compound, symmetry, system, theory, result, experimental value
pavonite (AgBi3S5), -, (100) in-plane biaxial strain of +1.5%, r2SCAN, cell parameter a 13.29 angstrom; unit-cell parameter b 4.098 angstrom; unit cell dimension c 16.85 angstrom; calculated density 6.513 g/cm^3; average nearest-neighbor distance ⟨d_NN⟩ 2.643 angstrom; minimum first-shell distance around S 2.550 angstrom, "AgBi3S5 (C2/m): a = 13.305, b = 4.042, c = 16.417 Å (X-ray diffraction, on the paper's own axes); unstrained AgBi3S5 (C2/m): density 6.72 g/cm³ (calculated from measured unit cell, X-ray density)"
C2 N2 Te2, "P2_12_12_1, No. 19", -, HSE06+D3, cell parameter a 5.298 angstrom; unit-cell parameter b 6.702 angstrom; unit cell dimension c 16.91 angstrom; calculated density 3.400 g/cm^3; average nearest-neighbor distance ⟨d_NN⟩ 1.459 angstrom; minimum first-shell distance around C 1.159 angstrom, -